According to AM05, Cs2Zn2SbP (space group P-6m2) (remark: doubtful: it includes the strain energy of another functional's geometry) has a formation energy of -0.29 eV/atom.
According to r2SCAN+rVV10, the cesium copper plutonium selenide CsCuPuSe3 (space group Cmcm) has a quadrupole coupling size (Cu) of 0.981 MHz and a highest NQR line (Cu) of 0.509 MHz.
According to r2SCAN+rVV10 shifted to the HSE06 gap, the calcium tin telluride CaSn3Te4 (space group Cmmm) has a calculated onset above band gap of 0.18 eV, an onset of direct absorption at 10 per μm of 1.15 eV, a direct absorption at 589 nm of 73 per μm and an efficiency of an ideal solar cell 0.5 μm thick by direct absorption of 8.4 %.
According to HSE06 hybrid DFT, S vacancy in YPS4 (space group I41/acd) (site 32g at 0.09 0.11 0.0) (remark: further charges may be stable) has a transition level above valence band (+2/+1) of 0.75 eV, a transition level below conduction band (+2/+1) of 2.46 eV, a transition level above valence band (+1/0) of 1.02 eV and a transition level below conduction band (+1/0) of 2.18 eV.
According to r2SCAN+rVV10, intermetallic Ba2CaBi2 (space group Cmc2_1) (evaluated at temperature T = 300 K) has a lattice thermal conductivity of 1.0 W/(m K), an isotopically pure lattice thermal conductivity of 1.0 W/(m K), a lattice thermal conductivity in 100 nm grains of 0.77 W/(m K), a lattice thermal diffusivity of 1.1 mm²/s, an isochoric heat capacity of 0.94 MJ/(m³ K) and a heat capacity weighted anharmonic linewidth percent of frequency of 1.5.
At the r2SCAN meta-GGA level, MnCuZnGa (space group Pmmm) shows a permittivity at 633 nm (ε1) of -4.1 and a permittivity at 633 nm (ε2) of 25.
At the r2SCAN meta-GGA level, Li3NbO4 (space group I4/mmm) (-0.75% biaxial strain in the (110) plane) shows a volume of 8.8 Å³/atom. In the lab, unstrained Li3NbO4 (C2/m) shows a volume of 9.39 Å³/atom (20 K, diffraction).
At the r2SCAN meta-GGA level, intermetallic Ru2MoGa (space group P4/mmm) shows a field gradient Vzz (Ru) of 1.81 ×10²¹ V/m², a field gradient's asymmetry (Ru) of 0.00, a quadrupole coupling size (Ru) of 20.1 MHz, a highest NQR line (Ru) of 6.03 MHz, a field gradient Vzz (Mo) of 6.54 ×10²¹ V/m² and a field gradient's asymmetry (Mo) of 0.00.